In the lab, unstrained CuInS2 (chalcopyrite, I-42d) shows a band gap of 1.53 eV (300 K).
Task: estimate the evGW0@r2SCAN result for CuAu-type copper indium sulfide (+1.6% isotropic strain within the (001) plane).
Answer: computed smallest valence-to-conduction band gap at the same k-point 0.459 eV and median optical transition energy 4.785 eV

Task: estimate the r2SCAN-L result for orthorhombic Ba5SrTi4O14 in Amm2, no. 38.
Answer: computed smallest valence-to-conduction band gap at the same k-point 2.025 eV

When Ga2Te5 (I4/m) is measured, the smallest direct gap is 1.36 eV (film, optical absorption corrected for scattering).
Task: estimate the evGW@r2SCAN result for orthorhombic Ga2Te5 (digallium pentatelluride) in Cmc2_1, no. 36 ([100] axis strained uniaxially by +1.6%).
Answer: computed smallest valence-to-conduction band gap at the same k-point 1.538 eV

Task: estimate the GGA-PBEsol result for monoclinic Cd6SSe4Te in C2, no. 5.
Answer: computed smallest valence-to-conduction band gap at the same k-point 0.504 eV

Task: estimate the CAM-B3LYP result for tetragonal CsK3Cl8F4 in I4/mmm, no. 139.
Answer: computed smallest valence-to-conduction band gap at the same k-point 7.506 eV

Task: estimate the mTASK result for rhombohedral CdZn3Se3Te in R3m, no. 160.
Answer: computed smallest valence-to-conduction band gap at the same k-point 2.329 eV

Task: estimate the PBEsol+U result for orthorhombic Mg2CdZn2Te5 in Imm2, no. 44.
Answer: computed smallest valence-to-conduction band gap at the same k-point 1.373 eV

Task: estimate the HSE result for C10H10Br2N2Pd in C2/m (-1% biaxial strain in the (100) plane).
Answer: computed smallest valence-to-conduction band gap at the same k-point 3.652 eV

Q: What does r2SCAN+SOC give for orthorhombic Ge2Si3 in Imm2, no. 44?
A: The computed smallest valence-to-conduction band gap at the same k-point is 0.554 eV.

Task: estimate the r2SCANh result for monoclinic C6H14N8NiO2 in P2_1/c, no. 14 (under 2 GPa).
Answer: computed smallest valence-to-conduction band gap at the same k-point 2.545 eV

Q: What does LDA (VWN) give for orthorhombic ScOF (scandium oxyfluoride) in Pmmn, no. 59?
A: The computed smallest valence-to-conduction band gap at the same k-point is 4.521 eV.

Q: What does HSEsol give for SrTaH7 in P21/m?
A: The computed smallest valence-to-conduction band gap at the same k-point is 2.507 eV.

As measured, unstrained CsBiS2 (β, CsSbS2 type, P21/c) has a band gap of 1.43 eV.
Q: What does evGW0@r2SCAN give for rhombohedral CsBiS2 in R3m, no. 160 (fixed TlBiS2 cell)?
A: The computed smallest valence-to-conduction band gap at the same k-point is 2.263 eV.

Task: estimate the SCAN0 result for tetragonal Na3TaO4 (sodium orthotantalate) in I-42m, no. 121.
Answer: computed smallest valence-to-conduction band gap at the same k-point 6.523 eV

Task: estimate the HSE result for triclinic K4NiP2S8 in P-1, no. 2.
Answer: computed smallest valence-to-conduction band gap at the same k-point 3.077 eV

Q: What does AM05+SOC give for hexagonal NbFeSb (niobium iron antimonide) in P6_3mc, no. 186 (fixed HfFeSb cell)?
A: The computed smallest valence-to-conduction band gap at the same k-point is 0.175 eV.

Q: What does HSE06+D3(BJ) give for 1T-SnSSe ([11-20] axis strained uniaxially by +1%)?
A: The computed smallest valence-to-conduction band gap at the same k-point is 2.187 eV.

Q: What does DSH give for InAl3Sb4 in P3m1?
A: The computed smallest valence-to-conduction band gap at the same k-point is 1.224 eV.

Q: What does TM give for monoclinic RbMoO3Cl in P2_1/m, no. 11 (remark: doubtful: the gap is so narrow that the bands may be crossed or inverted)?
A: The computed smallest valence-to-conduction band gap at the same k-point is 0.569 eV.

Q: What does evGW0@r2SCAN give for tetragonal GaAl2As3 in I-4m2, no. 119 (under 3 GPa)?
A: The computed smallest valence-to-conduction band gap at the same k-point is 2.145 eV.

Q: What does DD-RSH-CAM give for tetragonal SnSiO4 in I-4, no. 82 (under 7.5 GPa)?
A: The computed smallest valence-to-conduction band gap at the same k-point is 7.035 eV.

Task: estimate the r2SCAN0 result for trigonal Cd3Zn3SeTe5 in P3m1, no. 156 (under 2 GPa).
Answer: computed smallest valence-to-conduction band gap at the same k-point 2.124 eV

Q: What does HSE give for trigonal Ga2Al2AsP3 in P3m1, no. 156?
A: The computed smallest valence-to-conduction band gap at the same k-point is 2.183 eV.

Task: estimate the r2SCANh result for tetragonal Co2WSi3 in P-4m2, no. 115 (+1.6% isotropic strain within the (001) plane).
Answer: computed smallest valence-to-conduction band gap at the same k-point 1.174 eV

Task: estimate the PBEsol+SOC result for rhombohedral Sn4SSeTe2 in R-3m, no. 166 (remark: doubtful: the gap is so narrow that the bands may be crossed or inverted).
Answer: computed smallest valence-to-conduction band gap at the same k-point 0.197 eV

Q: What does rVV10 give for trigonal La2CF2 in P-3m1, no. 164?
A: The computed smallest valence-to-conduction band gap at the same k-point is 0.767 eV.

As measured, unstrained CdSe (sphalerite, F-43m) has a band gap of 1.7 eV (300 K, direct).
Task: estimate the evGW0@r2SCAN result for zinc-blende CdSe in F-43m (+1.6% biaxial strain in the (110) plane).
Answer: computed smallest valence-to-conduction band gap at the same k-point 1.501 eV

Q: What does r²SCAN give for tetragonal CsAgC2 in P4_2/mmc, no. 131?
A: The computed smallest valence-to-conduction band gap at the same k-point is 2.665 eV.

When unstrained SrTiO3 (cubic perovskite, Pm-3m) is measured, the smallest direct gap is 3.75 eV.
Task: estimate the HSE result for cubic SrTiO3 in Pm-3m (+3% shear strain between [001] and [110]).
Answer: computed smallest valence-to-conduction band gap at the same k-point 3.558 eV, m_h* (harmonic average over directions) 1.099 m_e, median optical transition energy 8.618 eV, E_strain 4.206 meV atom⁻¹ and shear stress τ 3.797 GPa

Q: What does TASK give for monoclinic In3Ga4SbAs6 in Cm, no. 8?
A: The computed smallest valence-to-conduction band gap at the same k-point is 0.409 eV.

Q: What does evGW0@r2SCAN give for monoclinic BaGaH5 in P2_1, no. 4?
A: The computed smallest valence-to-conduction band gap at the same k-point is 5.641 eV.

Q: What does r2SCANh give for trigonal BiTeF in P3m1, no. 156?
A: The computed smallest valence-to-conduction band gap at the same k-point is 1.829 eV and the median optical transition energy is 4.186 eV.